{"compound": "Sr4Pd8Bi3Sb", "space_group": "No. 42", "system": "+1.5% (010) biaxial strain", "method": "r²SCAN", "unit-cell edge length a [Å]": 9.668, "b-axis lattice constant [Å]": 14.13, "cell parameter along the c axis [Å]": 11.59, "crystal density [g/cm³]": 8.180, "average nearest-neighbor distance [Å]": 2.822, "min. Sb–1NN distance [Å]": 2.684}
{"compound": "cubic perovskite KMnF3", "space_group": "No. 221", "method": "optB88-vdW", "unit-cell edge length a [Å]": 4.194, "lab value": "a = 4.19 Å (perovskite, cubic or pseudocubic perovskite cell)"}
{"compound": "Ba5Ta4O15", "space_group": "P-3m1", "system": "+1% biaxial strain in the (0001) plane", "method": "r²SCAN", "unit-cell edge length a [Å]": 5.858, "cell parameter along the c axis [Å]": 11.76, "crystal density [g/cm³]": 7.841, "average nearest-neighbor distance [Å]": 2.100, "min. Ba–1NN distance [Å]": 2.688, "distance from Ba to its farthest first-shell neighbor [Å]": 3.009, "lab value": "unstrained Ba5Ta4O15 (P-3m1): a = 5.789, c = 11.82 Å (298 K, powder X-ray diffraction)"}
{"compound": "BaSrAgBi", "space_group": "No. 216", "method": "HSE", "unit-cell edge length a [Å]": 8.262, "crystal density [g/cm³]": 6.382, "average nearest-neighbor distance [Å]": 3.577, "min. Ag–1NN distance [Å]": 3.577, "distance from Ag to its farthest first-shell neighbor [Å]": 3.577}
{"compound": "ordered MgScMo0.5W0.5O4", "space_group": "No. 12", "system": "at a pressure of 5 GPa", "method": "HSE", "remark": "not the ground state", "unit-cell edge length a [Å]": 10.49, "b-axis lattice constant [Å]": 6.266, "cell parameter along the c axis [Å]": 5.754, "crystal density [g/cm³]": 5.720, "average nearest-neighbor distance [Å]": 1.989, "min. Mg–1NN distance [Å]": 1.937}
{"compound": "FePtPdNi", "space_group": "No. 25", "system": "-1.2% (100) biaxial strain", "method": "GGA-PBEsol", "unit-cell edge length a [Å]": 3.821, "b-axis lattice constant [Å]": 3.729, "cell parameter along the c axis [Å]": 10.90, "crystal density [g/cm³]": 13.35, "average nearest-neighbor distance [Å]": 2.571, "min. Ni–1NN distance [Å]": 2.517}
{"compound": "ordered Mg0.5Zn0.5Se0.25S0.75", "space_group": "No. 5", "method": "r²SCAN", "unit-cell edge length a [Å]": 12.44, "b-axis lattice constant [Å]": 5.613, "cell parameter along the c axis [Å]": 5.605, "crystal density [g/cm³]": 3.360, "average nearest-neighbor distance [Å]": 2.384, "β (conventional cell) [°]": 116.5}
{"compound": "HfIr3", "space_group": "No. 221", "method": "r²SCAN", "unit-cell edge length a [Å]": 3.942, "crystal density [g/cm³]": 20.47, "average nearest-neighbor distance [Å]": 2.787, "average nearest-neighbor distance around Hf (CN = 12) [Å]": 2.787, "lab value": "a = 3.935 Å (L1_2)"}
{"compound": "Ni5AuSn6", "space_group": "No. 148", "system": "at a pressure of 4 GPa", "method": "r²SCAN", "unit-cell edge length a [Å]": 6.888, "cell parameter along the c axis [Å]": 15.20, "crystal density [g/cm³]": 9.597, "average nearest-neighbor distance [Å]": 2.530, "min. Ni–1NN distance [Å]": 2.516, "distance from Ni to its farthest first-shell neighbor [Å]": 2.710}
{"compound": "MgZn6S7", "space_group": "R3m", "system": "Cl substituting for S (site 7 of 7), 1 in 21", "method": "r²SCAN", "unit-cell edge length a [Å]": 3.850, "cell parameter along the c axis [Å]": 66.64, "mean dopant–neighbour distance over the 4 closest atoms [Å]": 2.605, "change in cell volume per atom [%]": 1.855}
{"compound": "Hf4MnFe3", "space_group": "No. 123", "method": "r²SCAN", "unit-cell edge length a [Å]": 3.125, "cell parameter along the c axis [Å]": 12.56, "crystal density [g/cm³]": 12.68, "average nearest-neighbor distance [Å]": 2.701, "min. Hf–1NN distance [Å]": 2.689, "distance from Hf to its farthest first-shell neighbor [Å]": 2.730}
{"compound": "Pb3(B3O7)(NO3)", "space_group": "No. 62", "method": "HSE", "unit-cell edge length a [Å]": 10.516, "b-axis lattice constant [Å]": 8.062, "cell parameter along the c axis [Å]": 11.224, "lab value": "a = 10.348, b = 7.891, c = 11.212 Å (293 K, diffraction, on the paper's own axes)"}
{"compound": "Li2ZnSnSe4", "space_group": "Pc", "method": "HSE", "unit-cell edge length a [Å]": 6.727, "b-axis lattice constant [Å]": 7.073, "cell parameter along the c axis [Å]": 10.728, "lattice parameter β [°]": 128.82, "lab value": "a = 6.685, b = 7.03 Å (single crystal, 296 K, single-crystal X-ray diffraction, on the paper's own axes)"}
{"compound": "Ba2IrPdIn4", "space_group": "No. 38", "method": "r²SCAN", "unit-cell edge length a [Å]": 8.090, "b-axis lattice constant [Å]": 4.529, "cell parameter along the c axis [Å]": 11.67, "crystal density [g/cm³]": 8.018, "average nearest-neighbor distance [Å]": 2.886, "minimum distance between any two atoms [Å]": 2.790}
{"compound": "Sn3PtS7Te", "space_group": "No. 160", "system": "+3% [0001] uniaxial strain", "method": "HSE", "unit-cell edge length a [Å]": 7.515, "cell parameter along the c axis [Å]": 18.10, "crystal density [g/cm³]": 5.082, "average nearest-neighbor distance [Å]": 2.498, "min. Sn–1NN distance [Å]": 2.573, "distance from Sn to its farthest first-shell neighbor [Å]": 2.853}
{"compound": "L12 Fe3Ga", "system": "Hg_Ga defect, 25% Hg-doped", "method": "r²SCAN", "unit-cell edge length a [Å]": 3.690, "mean dopant–neighbour distance over the 12 closest atoms [Å]": 2.658, "change in cell volume per atom [%]": 4.068}
{"compound": "Ti3VMo4Pd4", "space_group": "No. 107", "method": "r²SCAN", "unit-cell edge length a [Å]": 4.457, "cell parameter along the c axis [Å]": 18.42, "crystal density [g/cm³]": 9.115, "average nearest-neighbor distance [Å]": 2.621}
{"compound": "LaY2AlO6", "space_group": "No. 31", "system": "Lu_La defect, site fraction 1/4", "method": "r²SCAN", "unit-cell edge length a [Å]": 9.033, "b-axis lattice constant [Å]": 5.536, "cell parameter along the c axis [Å]": 5.532, "mean dopant–neighbour distance over the 5 closest atoms [Å]": 2.182, "change in cell volume per atom [%]": -0.601}
{"compound": "KAg3CdC6N6", "space_group": "P312", "system": "+1% biaxial strain in the (0001) plane", "method": "r²SCAN", "unit-cell edge length a [Å]": 6.831, "cell parameter along the c axis [Å]": 8.434, "crystal density [g/cm³]": 3.075, "average nearest-neighbor distance [Å]": 1.488, "min. N–1NN distance [Å]": 1.165, "distance from N to its farthest first-shell neighbor [Å]": 1.165}
{"compound": "Ti5Ge3O", "space_group": "No. 193", "system": "Zr_Ti defect (8-fold site), site fraction 1/20", "method": "r²SCAN", "unit-cell edge length a [Å]": 7.525, "cell parameter along the c axis [Å]": 5.252, "mean dopant–neighbour distance over the 8 closest atoms [Å]": 2.695, "change in cell volume per atom [%]": 1.478}
{"compound": "ordered W0.75Mo0.25O3", "space_group": "No. 107", "system": "at a pressure of 9 GPa", "method": "HSE", "unit-cell edge length a [Å]": 7.394, "cell parameter along the c axis [Å]": 7.741, "crystal density [g/cm³]": 6.587, "average nearest-neighbor distance [Å]": 1.797, "min. Mo–1NN distance [Å]": 1.703, "distance from Mo to its farthest first-shell neighbor [Å]": 1.862}
{"compound": "SbS", "space_group": "No. 164", "method": "r²SCAN+D3(BJ)", "unit-cell edge length a [Å]": 3.954, "cell parameter along the c axis [Å]": 22.66, "crystal density [g/cm³]": 4.996, "average nearest-neighbor distance [Å]": 2.734}
{"compound": "In6P2As3Sb", "space_group": "No. 1", "system": "Si_P defect (site 1 of 2), site fraction 1/4", "method": "r²SCAN", "unit-cell edge length a [Å]": 4.302, "b-axis lattice constant [Å]": 7.510, "cell parameter along the c axis [Å]": 11.51, "mean dopant–neighbour distance over the 4 closest atoms [Å]": 2.574, "change in cell volume per atom [%]": 0.172}
{"compound": "Zr2FeIn", "system": "(110) thin film, roughly 9 angstroms thick, using the ordered phase's crystallographic axes", "method": "GGA-PBEsol", "unit-cell edge length a [Å]": 4.445, "b-axis lattice constant [Å]": 7.520, "average nearest-neighbor distance [Å]": 2.698, "geometric thickness (center to center of the outermost atoms) [Å]": 6.880}
{"compound": "TiMn2Se6", "space_group": "No. 164", "system": "at a pressure of 3 GPa", "method": "r²SCAN+rVV10", "unit-cell edge length a [Å]": 3.520, "cell parameter along the c axis [Å]": 16.74, "crystal density [g/cm³]": 5.839, "average nearest-neighbor distance [Å]": 2.487, "min. Ti–1NN distance [Å]": 2.537, "distance from Ti to its farthest first-shell neighbor [Å]": 2.537}
{"compound": "Fe6TlSn", "space_group": "No. 123", "system": "ferromagnetic configuration", "method": "GGA-PBEsol", "unit-cell edge length a [Å]": 4.155, "cell parameter along the c axis [Å]": 6.142, "crystal density [g/cm³]": 10.31, "average nearest-neighbor distance [Å]": 2.573}
{"compound": "ordered Ga0.5Al0.5Te0.375Se0.125S0.5", "space_group": "No. 156", "system": "-3% [11-20] uniaxial strain", "method": "HSE06+D3", "unit-cell edge length a [Å]": 7.565, "cell parameter along the c axis [Å]": 8.379, "crystal density [g/cm³]": 3.983, "average nearest-neighbor distance [Å]": 2.419, "min. Te–1NN distance [Å]": 2.581, "distance from Te to its farthest first-shell neighbor [Å]": 2.607}
{"compound": "Sc3CuO6", "space_group": "P-1", "system": "-1.5% biaxial strain in the (010) plane", "method": "r²SCAN", "unit-cell edge length a [Å]": 3.210, "b-axis lattice constant [Å]": 5.178, "cell parameter along the c axis [Å]": 6.506, "crystal density [g/cm³]": 4.627, "average nearest-neighbor distance [Å]": 1.943, "min. Sc–1NN distance [Å]": 2.057}
{"compound": "Co2PdSiO4", "space_group": "Fmm2", "system": "+1.5% biaxial strain in the (001) plane", "method": "r²SCAN", "unit-cell edge length a [Å]": 6.704, "b-axis lattice constant [Å]": 6.738, "cell parameter along the c axis [Å]": 8.351, "crystal density [g/cm³]": 5.571, "average nearest-neighbor distance [Å]": 1.799, "min. O–1NN distance [Å]": 1.633}
{"compound": "Ni3HgAlGa", "space_group": "No. 47", "method": "r²SCAN", "unit-cell edge length a [Å]": 2.935, "b-axis lattice constant [Å]": 5.752, "cell parameter along the c axis [Å]": 9.226, "crystal density [g/cm³]": 10.09, "average nearest-neighbor distance [Å]": 2.502, "min. Ga–1NN distance [Å]": 2.431}
{"compound": "KCN", "space_group": "No. 9", "method": "GGA-PBEsol", "remark": "doubtful", "unit-cell edge length a [Å]": 7.352, "b-axis lattice constant [Å]": 4.303, "cell parameter along the c axis [Å]": 8.967}
{"compound": "NbS2", "space_group": "No. 166", "method": "r²SCAN+D3(BJ)", "unit-cell edge length a [Å]": 3.370, "cell parameter along the c axis [Å]": 18.13, "crystal density [g/cm³]": 4.385, "average nearest-neighbor distance [Å]": 2.473, "min. S–1NN distance [Å]": 2.473, "distance from S to its farthest first-shell neighbor [Å]": 2.473, "lab value": "NbS2 (phase not stated): density = 4.4 g/cm³"}